Simulation summary

formula; space group; system; functional; remark; result; measured
Ga; P63/mmc, No. 194; -; DFT (r2SCAN); -; ΔEf 0.14 eV/atom; -
ZnKAs; P-6m2, No. 187; -; r2SCAN+rVV10 and r2SCAN; signs depend on the cell's orientation; piezoelectric modulus d22 -1.5 pC/N; -
In2Zn2Mg7; C2/m, No. 12; -; DFT (r2SCAN); -; ΔEf -0.05 eV/atom; -
C22H22I8N4S4; P-1, No. 2; -; r2SCAN+rVV10; -; "mean Bader atomic volume of carbon 10.6 Å³; mean Bader atomic volume of hydrogen 6.1 Å³; mean Bader atomic volume of nitrogen 13.8 Å³; mean Bader atomic volume of sulfur 24.8 Å³; mean Bader atomic volume of iodine 47.8 Å³"; -
InBiO3; R3c, No. 161; -; hybrid DFT (HSE06); -; calculated energy band gap 4.26 eV; -
PbMoO4; P21/c; -; DFT (r2SCAN); -; volume per atom 15.2 A^3/atom; PbMoO4 (I41/a): volume = 14.88 Å³/atom (diffraction)
Ca2ZrTiO6; P21/c; holes; HSE06 with spin–orbit coupling; -; "peak thermoelectric power factor per relaxation time at 300 K 16 ×10¹⁰ W/(m K² s); peak thermoelectric power factor per relaxation time at 600 K 29 ×10¹⁰ W/(m K² s); peak thermoelectric power factor per relaxation time at 900 K 35 ×10¹⁰ W/(m K² s)"; -
Sn3Fe3Mn2; Pmmm, No. 47; -; rMS-RPBEl; -; "electronic density of states near the Fermi level (within about 0.2 eV) 0.523 states/eV per atom; near-EF spin polarization -16.59 %; maximum spin magnetic moment on a single atom 3.536 Bohr magnetons"; -